HSE06 predicts that ZnNaSb (P6_3mc, hexagonal) has a calculated bandgap of 0.69 eV. PBE gives wurtzite AlN (P6_3mc, hexagonal) (+3% isotropic strain within the (0001) plane) a calculated bandgap of 3.46 eV. As measured, unstrained AlN (2H, P63mc) has a band gap of 6.2 eV (300 K). r2SCAN predicts that LiMnSO4F (P-1, triclinic) has a calculated bandgap of 3.93 eV. PBEsol predicts that Cd2NF (R-3m, rhombohedral) (+1.5% [0001] uniaxial strain) has a calculated bandgap of 0.00 eV. In experiments on unstrained Cd2NF (alloy, Fm-3m), the optical gap is 2.48 eV (298 K, UV-vis diffuse reflectance).